{"formula": "C2N4S2", "sg": "C2/m", "xc": "HSE06+D3", "computed minimum direct energy gap [eV]": 3.30, "D_calc [g cm⁻³]": 1.97, "signed distance to the hull of all other phases (positive above) [meV/atom]": 415}
{"formula": "Lu2Ge2O7", "sg": "P41212", "case": "compare: structure", "xc": "RPBE", "GGA-RPBE atomic volume [Å³/atom]": 13.37, "ΔEf (RPBE) [eV/atom]": -2.385, "observed": "volume = 12.57 Å³/atom (diffraction)"}
{"formula": "Sn2(BF4)F3", "sg": "Cc", "xc": "r²SCAN+rVV10", "net magnetization [Bohr magnetons per atom]": 0.00}
{"formula": "ordered In0.5Al0.5N", "sg": "R3m", "case": "+0.8% biaxial strain parallel to (0001)", "xc": "DFT-PBEsol", "min. optical phonon freq. at Γ (imag. as negative) [cm^-1]": 140.9, "isotropic average of the lattice thermal conductivity tensor at room temperature [W/mK]": 72.86, "lattice contribution to the thermal conductivity normal to the c axis at room temperature [W/mK]": 78.93, "c-axis phonon thermal conductivity κph at room temperature [W/mK]": 60.71, "isotopically pure lattice thermal conductivity κ_pure at room temperature, averaged over x, y and z [W/mK]": 73.63}
{"formula": "Ba2CaZr2O7", "sg": "Cc", "xc": "DFT-r2SCAN", "mean atomic volume [Å³/atom]": 15.3}
{"formula": "AlMo", "sg": "Cmmm", "xc": "DFT-r2SCAN", "mean atomic volume [Å³/atom]": 15.1}
{"formula": "Ba3FeAuO4", "sg": "I4/mcm", "xc": "DFT-r2SCAN", "largest site-resolved magnetic moment [μ_B]": 3.62, "μ_0M_s [T]": 0.00, "ferromagnetic stabilization energy relative to the lowest competing magnetic order [meV per magnetic atom]": -5}
{"formula": "K3TaSe4", "sg": "Pnma", "xc": "r²SCAN+rVV10", "net magnetization [Bohr magnetons per atom]": 0.00}
{"formula": "Rb2LiTeI", "sg": "P4/nmm", "xc": "DFT-r2SCAN", "optical dielectric constant calculated with r2SCAN": 3.35}
{"formula": "rock-salt lutetium monoselenide", "xc": "r²SCAN+rVV10", "net magnetization [Bohr magnetons per atom]": 0.00}
{"formula": "Li3ScF6", "sg": "C2", "xc": "DFT-r2SCAN", "mean atomic volume [Å³/atom]": 11.1}
{"formula": "TiVCN", "sg": "P3m1", "xc": "DFT-PBE", "average DOS within approximately ±0.2 eV of the Fermi level [states/eV per atom]": 0.306, "mean Fermi velocity ⟨vF⟩ [10⁵ m/s]": 3.180, "free-carrier plasma energy averaged over all directions [eV]": 3.123, "intraband plasma energy for polarisation parallel to the basal plane [eV]": 2.627, "ωp ∥ c [eV]": 3.932, "direction-averaged resistivity scaling figure of merit (ρ0λ) [10⁻¹⁶ Ω m²]": 18.46}
{"formula": "half-Heusler CaAuBi", "case": "temperature: 300", "xc": "DFT-r2SCAN", "Seebeck coefficient at zero doping and T = 300 K supported by both carrier scattering models [μV K⁻¹]": -22}
{"formula": "Ca4BiBr5", "sg": "Cmmm", "xc": "DFT-HSE06", "computed VBM–CBM gap [eV]": 2.34}
{"formula": "rock-salt lithium iodide", "case": "at 0.5 GPa", "xc": "DFT (LDA)", "computed smallest direct gap [eV]": 4.136, "observed": "LiI (rock salt, Fm-3m) at ambient pressure: band gap = 6.1 eV (mostly low-temperature values)"}
{"formula": "ferroelectric orthorhombic zirconium(IV) oxide", "case": "-0.5% biaxial strain parallel to (001)", "xc": "rigid-ion Morse (force field)", "min. optical phonon freq. at Γ (imag. as negative) [cm^-1]": 182.7}
{"formula": "In2(BF4)F", "sg": "P-1", "xc": "r²SCAN with independent particles and HSE06's gap", "ion-clamped dielectric constant within the independent-particle approximation (IPA)": 3.80, "polarization anisotropy of the absorption onset [eV]": 0.90, "theoretical maximum solar cell efficiency for a film 500 nm thick [%]": 8.5, "absorption coefficient at 589 nm [per μm]": 0.00}
{"formula": "zinc telluride (ZnTe)", "sg": "F-43m", "case": "-1% biaxial strain parallel to (001)", "xc": "PBE0", "computed VBM–CBM gap [eV]": 2.92, "observed": "unstrained ZnTe (cubic, F-43m): band gap = 2.2 eV (298 K)"}
{"formula": "CoInCl3", "sg": "Pnma", "xc": "r²SCAN+U", "computed minimum direct energy gap [eV]": 2.13}
{"formula": "CsCu3S2", "sg": "P-3m1", "case": "point defect H(i)", "xc": "the study of a defect (r²SCAN+rVV10, against HSE06's band edges)", "defect formation energy (DFE) with EF at the center of the band gap, under defect-favoring growth conditions [eV]": 1.56, "formation energy of interstitial H⁺ with the Fermi level at the valence band maximum [eV]": 1.03}
{"formula": "Sr2MnAlO5", "sg": "Ima2", "xc": "DFT-r2SCAN", "D_calc [g cm⁻³]": 4.77, "signed distance to the hull of all other phases (positive above) [meV/atom]": 7, "cohesive energy Ec [eV/atom]": 5.68}
{"formula": "ScGa2AlN4", "sg": "P-42m", "xc": "DFT (LDA)", "directionally averaged hole effective mass (harmonic mean) [m0]": 1.587}
{"formula": "Fe2O3", "sg": "P21/m", "xc": "r²SCAN+U", "largest site-resolved magnetic moment [μ_B]": 3.91, "μ_0M_s [T]": 0.00, "ferromagnetic stabilization energy relative to the lowest competing magnetic order [meV per magnetic atom]": -239, "observed": "Fe2O3 (α, R-3c): ordered moment = 4.9 μB (for Fe); Fe2O3 (γ, cubic spinel structure, Fd-3m): saturation magnetisation = 0.503 T (powder)"}
{"formula": "wurtzite beryllium monoxide", "sg": "P63mc", "xc": "DFT-PBEsol", "average electron effective mass [m0]": 0.59}